Calculations on Ca3IrAg2 (Cmmm, no. 65) with r2SCAN meta-GGA yield an average volume per atom of 22.9 Å3/atom.
Calculations on Mg2Ir5ZnSi2 (P4/mbm, no. 127) with r2SCAN meta-GGA yield a ΔH_f of -0.55 eV per atom.
Calculations on MnMo4 (R-3m, no. 166) with PET-OMat-S (machine-learned potential) (remark: not the ground state) yield a Voigt–Reuss–Hill shear modulus of 96.94 GPa, an E_VRH of 253.6 GPa, a stiffness matrix element C11 of 345.8 GPa, a stiffness matrix element C12 of 155.4 GPa, a stiffness matrix element C13 of 157.8 GPa and a stiffness matrix element C33 of 343.9 GPa.
With DFT-LDA, we obtain for tetragonal GeAs an average DOS within approximately ±0.4 eV of the Fermi level of 0.270 states/eV per atom.
With r2SCAN+rVV10, we obtain for the (11-26) ZnInSbSe surface (R3m, no. 160) a surface energy γ of 0.48 J m-2.
With HSE06 hybrid DFT, we obtain for B on C's site in C (Fd-3m) a defect magnetic moment μ in the q = -1 state of 0 μ_B.
With r2SCAN+rVV10, we obtain for Sr6Bi2NSe (P2_1/c, no. 14) an average volume per atom of 33.1 Å3/atom.
With r2SCAN meta-GGA, we obtain for the (105) Ca2Ni6P5 surface (I4/mmm, no. 139) (without spin polarization) a work function of 4.14 eV.
Calculations on KBaNpO4 (I4mm) with r2SCAN+U yield an average volume per atom of 18.3 Å3/atom.
With r2SCAN+rVV10, we obtain for Ag5Sn2Te7 (C2) an Ag 4d partial density of states at the Fermi level per eV per Ag atom of 0.18, a Sn 5s partial density of states at the Fermi level per eV per Sn atom of 0.011, a Sn 5p partial density of states at the Fermi level per eV per Sn atom of 0.042, a Te 5s partial density of states at the Fermi level per eV per Te atom of 0.004 and a Te 5p partial density of states at the Fermi level per eV per Te atom of 0.56.
With HSE06+SOC, we obtain for ZnSnAs2 (P-4m2) an undoped conductivity σ along lattice vector a divided by scattering time τ at 300 K of 0.00018 ×10¹⁸ per Ω m s, an undoped conductivity σ along lattice vector a divided by scattering time τ at 600 K of 0.038 ×10¹⁸ per Ω m s, an undoped conductivity σ along lattice vector a divided by scattering time τ at 900 K of 0.33 ×10¹⁸ per Ω m s, a σ_c/τ (undoped, 300 K) of 0.00010 ×10¹⁸ per Ω m s, a σ_c/τ (undoped, 600 K) of 0.025 ×10¹⁸ per Ω m s and a σ_c/τ (undoped, 900 K) of 0.23 ×10¹⁸ per Ω m s.
Calculations on Y2NiRhO6 (P21/c) with r2SCAN+U yield an electric field gradient (EFG) V_zz at rhodium nuclei of -15.8 ×10²¹ V/m² and an asymmetry parameter of the electric field gradient at Rh of 0.28.
With HSE06 hybrid DFT, we obtain for the (110) NaRaIrH6 surface (F-43m, no. 216) (11.2 Å thick) a VBM depth below vacuum of 5.28 eV.
With r2SCAN+rVV10 with HSE06 band edges, we obtain for R-3m Ba3P2O8(0001) on P41212 SiO2(101) a valence-band edge of the film above that of the substrate of 3.54 eV and a conduction-band edge of the film above that of the substrate of 3.04 eV.
Calculations on HfSBr (R3m) with DFT-LDA yield a theoretical density of 7.41 g/cm^3, an E_compound − E_competing phases of 153 meV/atom and a D(E_F) of 0.89 per eV per atom.
With r2SCAN+rVV10, we obtain for CaSb2 (Pnma) a density of states at the Fermi energy including spin-orbit interaction of 0.18 per eV per atom.
Calculations on Cu2ZnGeTe4 (I-4, no. 82) (under uniaxial strain of +2% in the [100] direction) with vdW-DF3-opt2 yield a strain energy of 1.148 meV/atom and a uniaxial stress (+ tensile, − compressive) of 0.811 GPa.
Calculations on Ni6OF11 (Cm) with r2SCAN+U yield an electric field gradient (EFG) V_zz at oxygen nuclei of 16.8 ×10²¹ V/m², an asymmetry parameter of the electric field gradient at O of 0.13, a magnitude of the O quadrupole coupling constant of 10.4 MHz and a frequency of the uppermost O NQR line of 3.11 MHz.
With r2SCAN+rVV10 with HSE06 band edges, we obtain for a substitutional arsenic impurity at the selenium site in BaSe2 (C2/c, no. 15) an unpaired-spin count for q = +1 of 0.00, an unpaired-spin count for q = 0 of 1 and an unpaired-spin count for q = -1 of 0.00.
Calculations on K2CoSi3O8 (P1) with r2SCAN+U yield an electric field gradient (EFG) V_zz at cobalt nuclei of -4.66 ×10²¹ V/m², an asymmetry parameter of the electric field gradient at Co of 0.98, a magnitude of the Co quadrupole coupling constant of 47.3 MHz and a frequency of the uppermost Co NQR line of 9.09 MHz.
Calculations on the (10-14) SrCaSeS surface (R3m, no. 160) (SrCaSeS-terminated, with SrCaSeS beneath, from the bulk band edges) with r2SCAN+rVV10 yield a surface electron affinity χ of 2.23 eV.
With r2SCAN meta-GGA, we obtain for CoScO3 (Ibca) a theoretical density of 4.60 g/cm^3, an E_compound − E_competing phases of 166 meV/atom and a cohesive energy (E_coh) of 5.88 eV per atom.
With r2SCAN meta-GGA, we obtain for CuCoZrS4 (Imma, no. 74) a m*_h,a of 0.60 m₀, an effective mass of holes in the b direction of 1.2 m₀ and a hole eff. mass (c direction) of 1.3 m₀.
Calculations on KAlVBr6 (P-31c, no. 163) with r2SCAN+U+rVV10 yield a magnetic moment of 0.00 μ_B/atom.
Calculations on LiGaO2 (Pna21) with r2SCAN meta-GGA yield a theoretical smallest valence-to-conduction band separation at the same k-point of 3.97 eV. In experiments on LiGaO2 (Pna21), the optical gap is 5.6 eV (at an unstated temperature, on a sample made by ion exchange).
With DFT (PBEsol), we obtain for NaSrAlH6 (F-43m, no. 216) (+3% [001]/[110] shear strain) a strain energy of 0.823 meV/atom and a τ_shear of 0.810 GPa.
Calculations on BaSr2Ca2Mg (I-4m2, no. 119) with DFT (PBEsol) yield a speed of sound (longitudinal, polycrystalline) of 3.121 km s⁻¹, an isotropic aggregate V_S of 1.746 km s⁻¹ and a θ_D from the mean sound velocity of 164.1 K.
Calculations on Fm-3m DyH2(111) on Cmcm BaPdS2(110) with r2SCAN+rVV10 (remark: this method failed a lab check: work of separation) yield a W_sep of 1.63 J m-2.
Calculations on Sc4Ti3O12 (P1, no. 1) with r2SCAN meta-GGA yield a ferroelectric switching barrier (upper bound) of 76.7 meV/atom, an upper bound on the polar well depth of 76.7 meV/atom, an upper limit of the intrinsic coercive field of 35.6 MV/cm and an E_nonpolar − E_polar of 76.7 meV/atom.
With r2SCAN+rVV10, we obtain for C12H14CoLiN10O2 (C2/c, no. 15) a magnitude of the Co quadrupole coupling constant of 6.56 MHz, a frequency of the uppermost Co NQR line of 1.37 MHz, an electric field gradient (EFG) V_zz at oxygen nuclei of -12.6 ×10²¹ V/m², an asymmetry parameter of the electric field gradient at O of 0.82, a magnitude of the O quadrupole coupling constant of 7.77 MHz and a frequency of the uppermost O NQR line of 2.12 MHz.
Calculations on CuO (C2/c) with HSE06 hybrid DFT yield a theoretical smallest valence-to-conduction band separation at the same k-point of 2.91 eV, a theoretical density of 6.79 g/cm^3 and an E_compound − E_competing phases of 86 meV/atom. When CuO (monoclinic, C2/c) is measured, the density is 6.45 g/cm³ (293 K).
Calculations on cubic La2O3 (Ia-3) with r2SCAN meta-GGA yield a K_0 of 119 GPa. Experimentally, La2O3 (A-type hexagonal, P-3m1) has a bulk modulus of 113 GPa.